Within DFT-r2SCAN, BaPt5Ga2 (space group Immm, no. 71) is found to have an ε_2^inter(0.5 eV) of 28, an ε_2^inter(0.75 eV) of 31, an ε_2^inter(1 eV) of 26, an ε_2^inter(1.25 eV) of 26, an ε_2^inter(1.5 eV) of 30 and an ε_2^inter(2 eV) of 27.

Within r2SCAN+rVV10, Y9Bi2RuSe6 (space group R-3, no. 148) is found to have a volume of 25.6 Å3/atom.

Within DFT-r2SCAN, LiSb3O8 (space group P21/c, no. 14) is found to have a modulus of rigidity (G) of 90.2 GPa, a Young modulus of 226 GPa, a Poisson's ratio (μ) of 0.25, a mass density of 6.11 g/cm³, a bulk modulus −V(∂P/∂V) of 151 GPa and a universal anisotropy of 1.1.

Rb2KTlI4 (space group P2/m, no. 10) (-1.2% [100] uniaxial strain) was studied in PET-MAD-S 1.6 (machine-learned potential), where its strain energy per atom equals 0.221 meV atom⁻¹ and its stress along the uniaxial loading direction (positive for tension) equals -0.123 GPa.

CdGa2SnAs4 (space group I-42m, no. 121) was studied in PET-OMat-S+D3(BJ) (machine-learned potential), where its lowest Γ-point phonon frequency excluding acoustic modes (imaginary reported as negative) equals 38.33 cm^-1.

Within r2SCAN+U, TlMgPuCl6 (space group P-31c) is found to have a V_zz(Cl) of -4.93 ×10²¹ V/m², an EFG asymmetry parameter η at the Cl site of 0.17, a magnitude of the Cl quadrupole coupling constant of 9.73 MHz and a maximum chlorine nuclear quadrupole resonance (NQR) frequency of 4.89 MHz.

FeAlF5 (space group Immm, no. 71) was studied in GW (G0W0 from r2SCAN), where its calculated minimum vertical gap between the valence and conduction bands equals 6.60 eV, its calculated band gap with SOC equals 6.58 eV, its quasiparticle residue at the top of the valence band equals 0.77 and its Z(CBM) equals 0.76.

Within DFT-r2SCAN, Sr2CuWO6 (strontium copper tungstate) (space group C2/m, no. 12) is found to have a calculated minimum vertical gap between the valence and conduction bands of 1.31 eV and a calculated band gap with SOC of 1.24 eV.

Within DFT-r2SCAN, Rb2(HF)(BF4)F (space group Cm, no. 8) is found to have a n(Rb 4p) per atom summed over filled states of 6.0, a Rb 4p-band center vs. VBM (occupied states) of -7.00 eV, a n(B 2p) per atom summed over filled states of 0.8, a B 2p-band center vs. VBM (occupied states) of -5.05 eV, a n(H 1s) per atom summed over filled states of 0.3 and a H 1s-band center vs. VBM (occupied states) of -4.38 eV.

Sr4Mo3O10 (space group Immm, no. 71) was studied in r2SCAN+U, where its elastic constant C44 equals 66.5 GPa, its elastic constant C55 equals 65.4 GPa and its elastic constant C66 equals 64.1 GPa.

When InP (F-43m) is measured, the defect level above the valence band is 0.21 eV (for V, donor, V4+/V3+, p-type, DLTS). When InP (phase not stated) is measured, the defect level above the valence band is 0.21 eV (for V, 4 K, donor, substitutional, DLTS). Within r2SCAN+rVV10 with HSE06 band edges, V on In's site in wurtzite InP (space group P63mc) is found to have a donor level (+/0) above E_v of 0.07 eV and a donor level (+/0) below E_c of 1.41 eV.

Within DFT-r2SCAN, HfZrMoZn(110) surface (space group P4mm, no. 99) (slab thickness = 4.8 Å) is found to have a mean nearest-neighbour distance of 2.697 Å, a separation of the film's two opposite outermost atomic planes of 2.414 Å and a smallest interatomic separation of 2.638 Å.

Experiment gives LaLuO3 (Pnma) an optical gap of 5.6 eV (at an unstated temperature, on a single crystal). Within DFT-HSE06, LaLuO3 (lanthanum lutetium oxide) (space group P2/c, no. 13) is found to have a calculated E_gap of 5.32 eV.

Within r2SCAN+rVV10, C8H6Br2Cl2CuN4(001) surface (space group P21/c, no. 14) (terminated by H (out of NH), with C, N (out of NH), H, C, C, Cl, NBr, C, CuH2, C, NBr, Cl, C, C, H, NH, C, C, NH and H beneath) is found to have an outward relaxation of surface H atoms relative to the slab center of 0.05 Å.

NbCo3Si5 (space group I-4m2) was studied in r2SCAN+rVV10, where its volume equals 13.3 Å3/atom.

hexagonal Sb2Te (-1.5% [11-20] uniaxial strain) was studied in r2SCAN+D3(BJ), where its density of electronic states g(E) within roughly 0.2 eV on either side of the Fermi level equals 0.074 states/eV per atom, its strain energy per atom equals 1.158 meV atom⁻¹ and its stress along the uniaxial loading direction (positive for tension) equals -0.749 GPa.

KLiGeCl4 (space group P21/m) was studied in r2SCAN+rVV10 shifted to the HSE06 gap, where its direct absorption edge (α = 1 μm⁻¹) equals 4.21 eV, its calculated absorption onset relative to the band gap equals 0.00 eV, its direct absorption edge (α = 10 μm⁻¹) equals 4.30 eV, its α_dir(589 nm) equals 0.00 per μm and its ideal solar cell efficiency η (thickness L = 0.5 μm, direct absorption) equals 0.0 %.

Sc4SbTe4 (space group C2/m) was studied in r2SCAN+rVV10, where its volume equals 27.5 Å3/atom.

Within DFT-PBEsol, Cd3ZnS3Se (space group P4/mmm, no. 123) is found to have a bulk modulus B_0 of 83 GPa.

SrIrCoB2(100) surface (space group I-4m2, no. 119) (slab thickness = 3.7 Å) was studied in r2SCAN+rVV10 (remark: doubtful), where its density of electronic states g(E) within roughly 0.2 eV on either side of the Fermi level equals 0.512 states/eV per atom.

Within DFT-r2SCAN, Sc2Ga9Al (space group P4/mmm, no. 123) is found to have a ħω_p of 6.33 eV, a Fermi velocity v_F (rms) of 8.06 ×10⁵ m/s, a ρ·λ of 10.9 ×10⁻¹⁶ Ω m², a smallest intraband plasma frequency of 5.40 eV, a max. plasma freq. of 6.75 eV and a ρλ product along the best axis of 9.88 ×10⁻¹⁶ Ω m².

The (11-20) surface of TiZnGa (space group P63/mmc) (4.2 Å film) was studied in PBEsol+DMFT, where its max. long-lived d moment (PM state) equals 0.411 μB, its max. instantaneous d moment equals 1.725 μB and its quasiparticle mass enhancement equals 1.283.

When HoRh2 (Fd-3m) is measured, the volume is 17.06 Å³/atom (diffraction). cubic Laves phase HoRh2 was studied in DFT-r2SCAN, where its volume equals 17.3 Å3/atom.

LaZrRh2 (space group P4/mmm, no. 123) was studied in DFT-r2SCAN, where its ⟨V_Bader⟩(La) equals 21.2 Å^3, its ⟨V_Bader⟩(Zr) equals 13.2 Å^3 and its ⟨V_Bader⟩(Rh) equals 23.1 Å^3.

Cs2Ag2ZrTe4 (space group C222, no. 21) was studied in r2SCAN+rVV10 and r2SCAN, where its wavenumber of the most intense infrared band equals 227 cm^-1, its IR intensity of the most intense mode equals 129 km/mol, its ΣI_IR equals 499 km/mol and its highest longitudinal-optic (LO) polar mode frequency equals 237 cm^-1.

Within DFT-PBEsol, V2WSi6 (space group C222) is found to have a density of electronic states g(E) within roughly 0.2 eV on either side of the Fermi level of 0.471 states/eV per atom, a Hill-averaged shear modulus G_H of 163.8 GPa, a VRH-averaged elastic modulus E of 387.3 GPa, a Poisson's ratio ν_H in the Hill approximation of 0.182, a longitudinal wave velocity of the polycrystalline aggregate of 8.013 km s⁻¹ and a polycrystalline shear wave velocity of 4.995 km s⁻¹.

In the lab, FeGe2 (I4/mcm) shows an ordered moment of 1 μB (for Fe, 4.2 K, approximate). CuAl2-type iron digermanide was studied in r2SCAN+rVV10, where its density of electronic states g(E) within roughly 0.4 eV on either side of the Fermi level equals 0.404 states/eV per atom, its degree of spin polarisation around E_F equals -5.21 % and its largest atomic spin magnetic moment equals 1.994 μB.

Within DFT-r2SCAN, BaSrAl2Ge2 (space group P-3m1, no. 164) is found to have a L* (CIELAB colour) of 70, an a* (CIELAB colour) of -4, a CIE b* of 1 and a CIELAB chroma C* of 4.

Within DFT-r2SCAN, the (211) surface of TaVNi (space group Amm2) (no spin) is found to have a surface energy per unit area of 2.98 J/m^2.

Within BLYP, ScIn3AlN5 (space group R3m) is found to have a direction-averaged hole mass m_h (harmonic mean) of 0.523 m_e.

NiCu9Au2 (space group P-1) was studied in DFT-r2SCAN, where its DOS(E_F) (with SOC) equals 0.28 per eV per atom.

Within DFT (LDA), Ta3O7F(010) surface (space group Cmmm, no. 65) (slab thickness = 16.0 Å) is found to have an E_vac − E_VBM of 5.76 eV.